Computed values

Q: What does r2SCAN meta-GGA give for Pb2MgO3 (Pnma)?
A: The volume per atom is 17.1 Å3/atom.

Q: What does r2SCAN meta-GGA give for Na2RuSbO6 (R-3)?
A: The volume per atom is 12.6 Å3/atom.

Task: estimate the MACE-MPA-0 (machine-learned potential) result for LiLa2AuO2Te2 (P-4m2) (+1.5% biaxial strain in the (001) plane).
Answer: volume per atom 22.1 Å3/atom

Q: What does r2SCAN meta-GGA give for Zr₂Mo₃Mn (R3̄m)?
A: The volume per atom is 17.7 Å3/atom.

Q: What does PET-OMAD-S (machine-learned potential) give for SnSi5 (I-4m2) (-1.5% uniaxial strain along [001])?
A: The volume per atom is 22.0 Å3/atom.

Q: What does r2SCAN meta-GGA give for Ag3Sn2Ge3P6 (I-43m)?
A: The volume per atom is 20.9 Å3/atom.
As measured, Ag3Sn2Ge3P6 (I-43m) has a volume of 20.26 Å³/atom (diffraction).

Task: estimate the DFT-LDA result for potassium auride (Fm3̄m).
Answer: volume per atom 32.5 Å3/atom

Q: What does r2SCAN meta-GGA give for CaLaPt₄In₂ (P6̄m2)?
A: The volume per atom is 21.2 Å3/atom.

Q: What does r2SCAN meta-GGA give for BaAuScSe₂S (Cmcm)?
A: The volume per atom is 24.3 Å3/atom.

Task: estimate the DFT-LDA result for rock-salt sodium fluoride (+3% (111) biaxial strain).
Answer: volume per atom 11.9 Å3/atom
As measured, unstrained NaF (Fm-3m) has a volume of 12.44 Å³/atom (303 K, diffraction).

Q: What does rev-vdW-DF2 give for W₃VSe₈ (P6̄m2) (+1.6% (101̄0) biaxial strain)?
A: The volume per atom is 21.2 Å3/atom.

Q: What does DFT (PBEsol) give for In3GaTeSeS2 (Pm) (remark: doubtful: it relaxed to a cell whose proportions differ from the given one's by over 8%)?
A: The volume per atom is 24.9 Å3/atom.